r²SCAN predicts that rock-salt EuS has a shear modulus (isotropic average) of 41.4 GPa, a Young's modulus of a randomly oriented polycrystal of 99.6 GPa, a Poisson's ratio (polycrystalline average) of 0.202, a stiffness matrix element C11 of 144 GPa, a stiffness matrix element C12 of 11.8 GPa and a stiffness matrix element C13 of 11.8 GPa. As measured, it has a C11 of 131 GPa (cubic, 77 K) and a C12 of 11 GPa (ultrasonic velocity).
r2SCAN+rVV10 predicts that Tl2GeS3 in #12 has a sulfur 3p occupation number per atom of 4.5 and a centre of gravity of the occupied S 3p states with respect to the top of the valence band of -2.54 eV.
r2SCAN+rVV10 gives R32 Ni3Se2(10-11) on F-43m GaAs(110) (remark: this method failed a lab check: work of separation) a work of separation (WoS) of 0.626 J/m^2.
r²SCAN predicts that La2NiSn2 intermetallic in #12 has a reflectance at 450 nm of 44 %, a reflectance at 550 nm of 42 %, a reflectance at 633 nm of 45 % and a reflectance at 650 nm of 45 %.
r2SCAN+rVV10 predicts that barium gold phosphide (Ba5AuP) in #11 has a spin polarization ratio at the Fermi level of -61 %.
r2SCAN+U predicts that lithium gallium neptunium chloride (LiGaNpCl6) in #102 has an electric field gradient Vzz at Li of 0.021 ×10²¹ V/m², an EFG asymmetry (Li) of 0.60, a magnitude of e²qQ/h at the Li site of 0.020 MHz, a highest NQR transition frequency for Li of 0.011 MHz, an electric field gradient Vzz at Ga of 0.39 ×10²¹ V/m² and an EFG asymmetry (Ga) of 0.31.
r2SCAN+U predicts that Cu3TiNb3O11 in R-3c has a calculated lowest direct bandgap of 1.69 eV.
HSE gives Se on Hg's site in MgHgSe2 in P-4m2 a double donor level (+1/+2) above Ev of 0.38 eV, a double donor level (+1/+2) below Ec of 1.13 eV, a donor level (0/+1) above Ev of 0.51 eV, a donor level (0/+1) below Ec of 1.00 eV, a transition level (−2/0) above Ev of 1.50 eV and a transition level (−2/0) below Ec of 0.01 eV.
r2SCAN+rVV10 predicts that C13H22B2N2Zn in #2 has a convex hull distance ΔE_hull of 253 meV atom⁻¹, a cohesive energy per atom of 4.45 eV/atom and a calculated density of 1.40 g/cc.
HSE gives zirconium ruthenium silicide (ZrRu2Si2) in #139 a density of electronic states g(E) within roughly 0.2 eV on either side of the Fermi level of 0.252 states/eV per atom.
r²SCAN predicts that La3Zn2Ga4 in C2/m has a mean ε2 over 800–2500 nm (interband only, no Drude term) of 30.
r2SCAN+rVV10 predicts that C16H13N3 in #2 has an elastic stiffness constant C45 of -0.9 GPa, an elastic stiffness constant C46 of -1.5 GPa and an elastic stiffness constant C56 of 1.0 GPa.
r2SCAN+U predicts that ZnCrP2O7 in #2 has a P–O nearest-neighbor distance of 1.50 Å, a Cr–O nearest-neighbor distance of 2.00 Å and a Zn–O nearest-neighbor distance of 2.02 Å.
r²SCAN predicts that the (11-20) surface of HfNb3O6 in R-3 (ending in O over O (out of NbO2), NbO (out of NbO2) and NbO) has a mean tensile surface stress (τ11 + τ22)/2 of -0.5 N/m.
r²SCAN predicts that Y2MgZn16 intermetallic in #160 has a plasma frequency ωp of 4.23 eV, a root mean square (RMS) electron velocity on the Fermi surface of 7.11 ×10⁵ m/s, a ρ·λ of 20.4 ×10⁻¹⁶ Ω m², a lowest plasma frequency ωp of 4.13 eV, a largest intraband plasma frequency of 4.44 eV and a ρλ product along the best axis of 19.6 ×10⁻¹⁶ Ω m².
r2SCAN shifted to the HSE06 gap gives Tl2RuOF5 in #107 a calculated excess of the optical onset over the energy gap of 0.14 eV, a lowest photon energy with direct absorption coefficient α_dir ≥ 10 μm⁻¹ of 3.42 eV, an optical absorption coefficient for vertical transitions at a wavelength of 589 nm of 0.00 per μm and an ideal solar cell efficiency for a 0.5 μm thick absorber with direct absorption only of 3.2 %.
r²SCAN gives USiSe in #139 a partial DOS of U 6d states at EF per eV and U atom of 0.13, a partial DOS of U 5f states at EF per eV and U atom of 1.64, a partial DOS of Si 3p states at EF per eV and Si atom of 0.20 and a partial DOS of Se 4p states at EF per eV and Se atom of 0.090.
r2SCAN+rVV10 with HSE06 band edges predicts that a Fddd RuAl2(111)/R-3m AgInO2(01-12) junction has a valence band offset of RuAl2 with respect to AgInO2 of 1.91 eV and a conduction band offset of RuAl2 with respect to AgInO2 of 0.89 eV.
r2SCAN+rVV10 gives C22H14F2 in #2 a mean C Bader volume of 10.5 Å³, a mean H Bader volume of 6.6 Å³ and a mean F Bader volume of 16.1 Å³.
r²SCAN predicts that barium rhodium phosphide (BaRh4P2) in #136 has an electric field gradient Vzz at Ba of -12.2 ×10²¹ V/m², an EFG asymmetry (Ba) of 0.88, a magnitude of e²qQ/h at the Ba site of 69.4 MHz, a highest NQR transition frequency for Ba of 38.9 MHz, an electric field gradient Vzz at Rh of -4.82 ×10²¹ V/m² and an EFG asymmetry (Rh) of 0.60.
GGA-PBEsol predicts that Ag2Cu2O3 in I41/amd (at 6 GPa) (remark: doubtful) has a net spin moment of 0.06 μ_B/atom.
r2SCAN+SOC predicts that lithium tantalum oxide (LiTaO3) in #2 has a hole-band spin splitting of 0.00 meV, a VB spin-splitting coefficient α of 0.00 eV Å, a conduction-band spin splitting of 0.00 meV and a conduction-band spin-splitting constant α of 0.00 eV Å.
r²SCAN gives amorphous hafnium lanthanum oxynitride (Hf0.87La0.13O0.947N0.658) (remark: a learned potential made the glass) a static k value of 24.1.
GGA-PBEsol predicts that the (010) surface of MgZr3Pt2PdAl2 in Amm2 (18.6 Å film) has a calculated electronic band gap of 0.00 eV.
r²SCAN predicts that lanthanum yttrium iron germanide (LaYFe2Ge4) in #6 has a Fe–Ge nearest-neighbor distance of 2.31 Å, an Y–Ge nearest-neighbor distance of 3.05 Å and a La–Ge nearest-neighbor distance of 3.13 Å.
r2SCAN with HSE06 band edges predicts that Zr_Sm in β-RbSmMo2O8 (remark: further charges may be stable) has a number of unpaired electrons outside 4f shells in charge state +1 of 0.00 and a number of unpaired electrons outside 4f shells in charge state 0 of 1.
r²SCAN predicts that ThRuGa2 in P21/m has an average volume per atom of 19.2 Å3/atom.
r²SCAN gives palladium gold telluride (Pd8Au2Te) in #12 an electric field gradient Vzz at Te of -5.17 ×10²¹ V/m² and an EFG asymmetry (Te) of 0.71.
HSE gives cesium bismuth uranium oxide (CsBiUO6) in #74 a calculated lowest direct bandgap of 2.29 eV, a bandgap calculated with spin–orbit coupling (SOC) of 2.15 eV and a calculated direct band gap with SOC of 2.15 eV.
r2SCAN+rVV10 shifted to the HSE06 gap predicts that vacancy-ordered double perovskite Cs2HfBr6 has a lowest photon energy with direct absorption coefficient α_dir ≥ 10 μm⁻¹ of 4.67 eV, an optical absorption coefficient for vertical transitions at a wavelength of 589 nm of 0.00 per μm and an ideal solar cell efficiency for a 0.5 μm thick absorber with direct absorption only of 0.0 %.
the study of a defect (r2SCAN, against HSE06's band edges, with one trapped carrier's self-interaction removed) predicts that Mg_i in orthorhombic LaGaO3 has a formation energy of the defect with the Fermi level at mid-gap, under growth conditions that favour it of 4.45 eV and an interstitial E_f at EF = Eg/2 (elemental chemical potential) of 2.18 eV.
r²SCAN predicts that AgRe2O2F6 in #12 has an average volume per atom of 14.3 Å3/atom.